Calculated properties

DFT (r2SCAN) run on tetragonal Sr2Ta2O5N [P4/mmm, #123] finished: N_4d(E_F) of Sr in states/(eV·Sr atom) = 0.046, N_5d(E_F) of Ta in states/(eV·Ta atom) = 0.78, N_2p(E_F) of O in states/(eV·O atom) = 0.032, N_2p(E_F) of N in states/(eV·N atom) = 0.015
DFT (r2SCAN) run on tetragonal RhIrIn4 [P4/mmm, #123] finished: n(In 5p) per atom summed over filled states = 2.0, mean energy of the filled indium 5p states measured from the Fermi level = -3.99 eV
DFT (r2SCAN) run on rhombohedral SrLa2Co [R3m, #160] finished: Sr atomic magnetic moment μ(Sr) = 0.04 Bohr magnetons, Co atomic magnetic moment μ(Co) = 0.09 Bohr magnetons
DFT (r2SCAN) run on monoclinic SrZr(AsO4)2 [C2/m, #12] finished: stiffness coefficient c44 = 54.4 GPa, stiffness coefficient c55 = 37.3 GPa, stiffness coefficient c66 = 29.5 GPa, stiffness coefficient c15 = -18.9 GPa, stiffness coefficient c25 = -19.2 GPa, stiffness coefficient c35 = -10.0 GPa
DFT (r2SCAN) run on rhombohedral Li3TaS3Te [R3m, #160] finished: m_h* (harmonic average over directions) = 1.855 m_0
DFT (r2SCAN) run on LaPtAu2 [C2/c] finished: formation enthalpy = -0.9 eV atom⁻¹
PBE0-1/3 run on orthorhombic YF3 [Pmmn, #59] finished: theoretical minimum direct energy gap = 11.05 eV
DFT (r2SCAN) run on orthorhombic Pd6Au5Sb [Immm, #71] finished: shortest Pd–Sb distance = 2.66 Å, shortest Pd–Au distance = 2.74 Å
DFT (r2SCAN) run on La2Pt3GaSi4 [Ibam], (121) surface finished: WF = 3.0 eV
hybrid DFT (HSE06) run on orthorhombic BaSi2 [Pnma, #62], (100) slab, Ba termination above Si, from the bulk band edges finished: surface electron affinity (EA) = 1.8 eV; vs expt.: BaSi2 (Pnma): surface electron affinity 3.2 eV (film)
DFT (r2SCAN) run on hexagonal CaNi3PdB [P6/mmm, #191] finished: lightness (L*) = 79, a* value = 0.00, b* coordinate in CIELAB colour space = 4, CIE 1976 a,b chroma = 4
PBEsol+DMFT at 600 K with a fixed double counting run on La12Co5In [Immm] finished: magnetic-ion contribution to the states at the poorer edge of the DMFT gap (0 if there is no gap or a wide band sets it) = 0.00 %
optPBE-vdW run on cubic ScRhNiZn [F-43m, #216], palladium incorporated on the nickel sublattice, substituted fraction x = 1/8 finished: average DOS within approximately ±0.4 eV of the Fermi level = 0.489 states/eV per atom
r²SCAN+rVV10 run on rhombohedral CoTeBr [R3m, #160] finished: V/N = 23 Å^3/atom
HISS run on orthorhombic Bi2WO6 [Pca21, #29], geometry: r2SCAN finished: theoretical E_g^dir = 3.85 eV
r²SCAN+rVV10 with HSE06 band edges run on trigonal CaMg2Sb2(0001) contacted by tetragonal MnGa(110) (remark: this method failed a lab check: a barrier's change between two metals on one substrate) finished: n-type SBH = 0.62 eV, p-type SBH = 0.55 eV
hybrid DFT (HSE06) run on hexagonal GaSe [P-6m2, #187], hydrogen interstitial defect finished: (1+/1-) charge transition level above the VBM = 0.87 eV, (1+/1-) charge transition level below the CBM = 0.98 eV
r²SCAN+U run on CdMnIn4O8 [F-43m], temperature: 300, grain: 50 finished: four-phonon contribution to the total scattering rate of heat-carrying phonons at 300 K (BTE, r2SCAN+U) = 4.3 %, r2SCAN+U BTE phonon MFP at 50% thermal conductivity accumulation at 300 K = 150.4 nm, r2SCAN+U lattice thermal conductivity at 300 K for a grain size of 50 nm, normalized to the bulk value = 34 %
r²SCAN+rVV10 run on orthorhombic Cs2CuBr4 [Pnma, #62] finished: electron effective mass m* = 25.00 m_0
DFT (r2SCAN) run on RuCuZn3 [Cmcm] finished: maximum ρλ over the transport axes = 19.0 ×10⁻¹⁶ Ω m²
DFT (r2SCAN) run on monoclinic RbSO2F [P21/m, #11] finished: per-axis rms displacement of Rb atoms from equilibrium at 298 K = 0.160 Å, per-axis rms displacement of S atoms from equilibrium at 298 K = 0.157 Å, per-axis rms displacement of O atoms from equilibrium at 298 K = 0.188 Å, per-axis rms displacement of F atoms from equilibrium at 298 K = 0.215 Å
r²SCAN+rVV10 run on rhombohedral GeSe [R-3m, #166], +2.4% [1-100]/[11-20] shear strain finished: softest optical mode frequency at q = 0 (negative if unstable) = 67.55 cm⁻¹
DFT (r2SCAN) run on monoclinic Mg3Pt2Si4 [C2/m, #12] finished: G = 37.1 GPa, elastic modulus (E) = 99.0 GPa, ν = 0.33, crystallographic density D_x = 6.31 g/cm³, hydrostatic bulk modulus = 88.5 GPa, universal anisotropy = 2.3
DFT (r2SCAN) run on orthorhombic BaCa2Zn2 [Cmmm, #65] finished: stiffness coefficient c11 = 36.5 GPa, stiffness coefficient c12 = 18.6 GPa, stiffness coefficient c13 = 21.6 GPa, stiffness coefficient c22 = 28.3 GPa, stiffness coefficient c23 = 14.8 GPa, stiffness coefficient c33 = 29.0 GPa
PET-OMat-S (machine-learned potential) run on tetragonal Pd6Si [P4/mmm, #123] finished: G_H = 46.68 GPa, isotropic Young's modulus in the Voigt–Reuss–Hill (VRH) scheme = 127.3 GPa, elastic constant C11 = 195.8 GPa, elastic constant C12 = 142.3 GPa, elastic constant C13 = 129.1 GPa, elastic constant C33 = 208.2 GPa
HSE06+BSE run on triclinic C3H5NTe2 [P-1, #2] finished: lowest direct exciton binding energy = 1.087 eV, lowest optically allowed excitonic transition energy = 2.134 eV
r²SCAN and r²SCAN+rVV10 run on rhombohedral NaDySe2 [R-3m, #166] finished: frequency of the highest polar LO mode = 225 cm⁻¹
DFT (r2SCAN) run on CaTaSi4C2N5 [Cmc21] finished: K_0 = 215 GPa
r²SCAN with HSE06 band edges run on Ni3Si contact to AlGaN2(000-1) (remark: this method failed its lab check) finished: n-type SBH = 1.65 eV, p-type SBH = 2.53 eV
DFT (r2SCAN) run on cubic Ca3Ir3Si8 [F-43m, #216] finished: DOS at E_F = 0.30 per eV per atom
DFT (r2SCAN) run on tetragonal Ta4WMn5 [P4/mmm, #123] finished: interband ε_2 at 3 eV = 30, interband ε_2 at 5 eV = 17
r²SCAN+U run on cubic BaCu3Ti4O12 [Im-3, #204] finished: (V_xx − V_yy)/V_zz at the Ti site = 0.00, Ti quadrupolar coupling constant C_Q (absolute value) = 3.68 MHz, maximum titanium nuclear quadrupole resonance (NQR) frequency = 0.789 MHz, electric field gradient V_zz at O = -3.99 ×10²¹ V/m², (V_xx − V_yy)/V_zz at the O site = 0.49, O quadrupolar coupling constant C_Q (absolute value) = 2.47 MHz